monoclinic B4N2AsP (space group Pm, #6) by GFN1-xTB (tight binding) → volume 9 Å³ per atom
Cs2BaSrBi2 (space group P-4m2) by r2SCAN+rVV10 → volume 52 Å³ per atom
hexagonal In2AlBN4 (space group P-6m2, #187) by r2SCAN meta-GGA → volume 12 Å³ per atom
yavapaiite-type BaGeP2O8 (space group C2/m, #12) by GGA-PBEsol → volume 13 Å³ per atom [experimental value: volume = 12.95 Å³/atom (293 K, diffraction)]
tetragonal Ra2Ca2Sb2O (space group I4/mmm, #139) by r2SCAN+rVV10 → volume 32 Å³ per atom
Y6LuScO2 (space group Fm-3m) by OFR2 → volume 23 Å³ per atom
Ti8MoWRh6 (space group I4/mmm) by GGA-PBEsol → volume 15 Å³ per atom
Fr2SbAs2 (space group C2/m) by GGA-PBEsol → volume 43 Å³ per atom